According to lab measurements, La2O2Se (hexagonal La2O3 type, P-3m1, 5 atoms per cell) has a volume of the unit cell of 102 Å³.

In the laboratory, PbWO4 (stolzite, I41/a, 24 atoms per cell) shows a volume of the unit cell of 359 Å³.

According to lab measurements, Rb3TiF7 (K3SiF7 type, P4/mbm, 22 atoms per cell) has a volume of the unit cell of 402 Å³.

In the laboratory, Cd(CN)2 (P-43m, Z = 2) shows a volume of the unit cell of 251 Å³.

According to lab measurements, CuI (γ, F-43m, Z = 4) has a volume of the unit cell of 221 Å³.

According to lab measurements, Rb3SbS4 (Pnma, 32 atoms per cell, diffraction) has a volume of the unit cell of 1050 Å³.

In the laboratory, Y5Os4Ge10 (Sc5Co4Si10 type, P4/mbm, 38 atoms per cell) shows a volume of the unit cell of 727 Å³.

In the laboratory, Dy3Ga5O12 (cubic garnet, Ia-3d, Z = 8, 300 K, powder XRD) shows a volume of the unit cell of 1870 Å³.

In the laboratory, RbBrO3 (R3m, hexagonal axes, Z = 3, 298 K, X-ray powder diffraction) shows a volume of the unit cell of 271 Å³.

In the laboratory, TiRh (tetragonally distorted CsCl type, P4/mmm, Z = 1) shows a volume of the unit cell of 29 Å³.

According to lab measurements, Be3Al2Si6O18 (P6/mcc, 58 atoms per cell, diffraction) has a volume of the unit cell of 675 Å³.

According to lab measurements, NdCu3Ru4O12 (perovskite-type, Im-3, Z = 2) has a volume of the unit cell of 414 Å³.